Simulation summary

Calculations on LiBeSb [R3m, no. 160] with r2SCAN+rVV10, without spin-orbit coupling, averaged at 300 K yield a mean hole mass of 0.30 mₑ.

Calculations on potassium hexafluoronickelate [Fm3̄m, no. 225] with r2SCAN+U yield a density of 3.21 g/cm³ and an energy above competing phases of -106 meV/atom.

Experiment gives BN (F-43m) a volume of 5.91 Å³/atom (diffraction). With PBE+D3(BJ), we obtain for boron nitride [F4̄3m, no. 216] a volume of 5.9 Å³ per atom.

Calculations on YAlH₆ [R3̄m, no. 166] with r2SCAN meta-GGA yield a net magnetic moment of 0.00 μB per atom.

With r2SCAN+U, we obtain for Ba₃Fe₄MoO₁₂ [C2, no. 5] a volume of 16.7 Å³ per atom.

Experiment gives MoSSe (P3m1) an optical gap of 1.78 eV (film, 1 layer, 0 K, photoluminescence of the neutral exciton). With HSE06@PBE, we obtain for bulk Janus 3R-MoSSe a calculated band gap of 1.12 eV.

With the Bethe-Salpeter equation (on r2SCAN's bands), we obtain for Sb₂OF₄ [Cm, no. 8] a binding energy of the lowest singlet exciton by the Bethe-Salpeter equation of 1.173 eV, a height of the first bright exciton above the lowest singlet of 0.000 meV, a total oscillator strength of the first bright exciton of 0.45 per nm³, a best-polarised oscillator strength of the first bright exciton of 1.4 per nm³ and a height of the lowest singlet exciton above the lowest triplet of 1386.6 meV.

With WC, we obtain for GaBP2 [P3m1] (at 3 GPa) a calculated band gap of 0.15 eV.

With r2SCAN+rVV10, we obtain for NaPtSb [P63/mmc] a density of 9.82 g/cm³, an energy above competing phases of 84 meV/atom, a cohesive energy of 3.82 eV/atom and a states at Fermi level of 0.35 per eV per atom.

Calculations on LiPdAl₂ [Fm3̄m, no. 225] with DFT-LDA yield a density of states within about 0.2 eV of the Fermi level of 0.222 states/eV per atom and a mean Fermi velocity of 10.75 10⁵ m/s.

With r2SCAN+rVV10, we obtain for LiAg₂AuTe₂ [I4₁22, no. 98] a formation energy of -0.34 eV per atom.

As measured, Y (P63/mmc) has a shear modulus of 25.4 GPa (single crystal, Hill average of measured single-crystal constants), a Young's modulus of 64.8 GPa (hcp), a C11 of 77.9 GPa (295 K, measured values compiled by Hearmon) and a C12 of 28.5 GPa (single crystal, 300 K). With DFT (PBEsol), we obtain for hcp yttrium a density of states within about 0.2 eV of the Fermi level of 1.939 states/eV per atom, a mean Fermi velocity of 2.657 10⁵ m/s, a shear modulus (Hill average) of 26.77 GPa, a Young's modulus (Hill average) of 66.33 GPa, an elastic constant C11 of 76.91 GPa and an elastic constant C12 of 23.57 GPa.

Calculations on GdCu [Pm3̄m, no. 221] with r2SCAN meta-GGA yield a largest atomic moment of 7.19 μB, a magnetisation of 0.00 T, a size of the spin polarisation at Fermi level of 0.0 % and a lead of parallel spins over the best other order of -52 meV per magnetic atom.

With DFT (PBE), we obtain for VMoC [I4̄m2, no. 119] a formation energy of -0.24 eV per atom.

Calculations on Zn₂Fe₃MoO₈ [R3̄m, no. 166] (transition: Curie) with r2SCAN+U fit to orders, Monte Carlo yield a Curie temperature by the fit to orders of 137 K.

Experimentally, MgCNi3 (Pm-3m) has a = 3.812 Å (cubic anti-perovskite). Calculations on MgCNi₃ [Pm3̄m, no. 221] with DFT (PBEsol) yield a lattice constant a of 3.772 Å, a density of 6.571 g/cm³ and a mean distance to the nearest neighbour of 2.042 Å.